formula & symmetry & system & method & remark & calculated direct gap E_g,dir [eV] & experimental value \\
\hline
C1 Ge1 Si2 & P3m1, no. 156 & (11-20) slab, d_slab = 8.6 Å & GGA-PBEsol & doubtful: the gap is so narrow that the bands may be crossed or inverted & 0.126 & - \\
rocksalt barium sulfide & Fm-3m, no. 225 & under biaxial strain of -2% in the (001) plane & GGA-PBEsol & - & 1.961 & unstrained BaS (NaCl type, Fm-3m): smallest direct gap = 3.94 eV (single crystal, 2 K, direct gap at X point) \\
rocksalt lithium bromide & Fm-3m, no. 225 & at 15 GPa & r²SCAN & - & 6.946 & LiBr (rock salt, Fm-3m) at ambient pressure: band gap = 7.6 eV (mostly low-temperature values) \\
gallium nitride (GaN) & - & -3% strain along [0001], no Poisson relaxation & HSE06@PBE & - & 3.400 & unstrained GaN (2H, P63mc): band gap = 3.39 eV (direct) \\
Na3In2F5 & I4/mmm & - & HSE & - & 2.504 & - \\
Al1 B1 N2 & P3m1, no. 156 & - & HSE06@PBE & - & 6.545 & - \\
Ga3 P2 Sb1 & I-4m2, no. 119 & - & PBE0@PBE & - & 1.922 & Ga3 P2 Sb1 (alloy, F-43m): band gap = 1.65 eV (film) \\
double perovskite Ba2ScNbO6 & - & - & GW (G0W0@PBE) & - & 4.125 & - \\
zincblende boron phosphide & F-43m, no. 216 & at 6 GPa & GGA-PBEsol & - & 3.427 & BP (F-43m): smallest direct gap = 4.25 eV (film, photo- and electroreflectance) \\
Pb1 S3 Ti1 & P4mm, no. 99 & - & GGA-PBE & - & 0.746 & - \\
Al1 Ga2 In1 S6 & R3, no. 146 & - & HSE06@PBE & - & 2.215 & - \\
3C-silicon carbide & F-43m, no. 216 & - & optB88-vdW & - & 4.867 & smallest direct gap = 6.0 eV (cubic, 300 K) \\
Ge1 O4 Sn1 & Cmmm, no. 65 & (010) slab, d_slab = 13.1 Å & HSE06@PBE & - & 2.583 & - \\
zinc sulfide (ZnS) & P6_3mc, no. 186 & under biaxial strain of +1.6% in the (0001) plane & GGA-PBE & - & 2.066 & unstrained ZnS (sphalerite, F-43m): band gap = 3.6 eV (at Γ) \\
Al2 Ga1 N3 & P3m1, no. 156 & under biaxial strain of -2% in the (0001) plane & rSCAN & - & 3.671 & Al2 Ga1 N3 (alloy, P63mc): band gap = 4.87 eV (film, optical transmittance and reflectance) \\
K1 Ni1 P1 S4 & P4_2/mnm, no. 136 & - & GGA-PBE & - & 0.870 & - \\
Hf1 S4 Sn1 & C2/m, no. 12 & sheet, 3 monolayers & PW91 & - & 0.893 & - \\
fergusonite YNbO4 & C2/c & (110) surface, 9.6 Å film & HSE06@PBE & - & 5.570 & bulk YNbO4 (C2/c): band gap = 4.4 eV (transmittance) \\
wurtzite AlN & P63mc & +1.5% uniaxial strain along [11-20] & HSE06@PBE & - & 5.409 & unstrained AlN (2H, P63mc): band gap = 6.2 eV (direct) \\
Cd2 P1 S6 Sb1 & Cm, no. 8 & - & HSEsol & - & 2.421 & - \\
calcium oxide (CaO) & - & at 12 GPa & GGA-PBEsol & - & 3.827 & CaO (Fm-3m) at ambient pressure: smallest direct gap = 7.08 eV (assigned to Γ though others put the least direct gap at X, at an unstated temperature) \\
Se & P3121 & - & PBE+D3(BJ) & - & 0.516 & smallest direct gap = 1.95 eV (at an unstated temperature) \\
Al1 As4 B4 Sb1 & Cm, no. 8 & under +4.5% shear between [010] and [001] & HSE06@PBE & - & 1.541 & - \\
As4 B1 Ta1 Zn2 & I-4, no. 82 & - & LDA & doubtful: the gap is so narrow that the bands may be crossed or inverted & 0.178 & - \\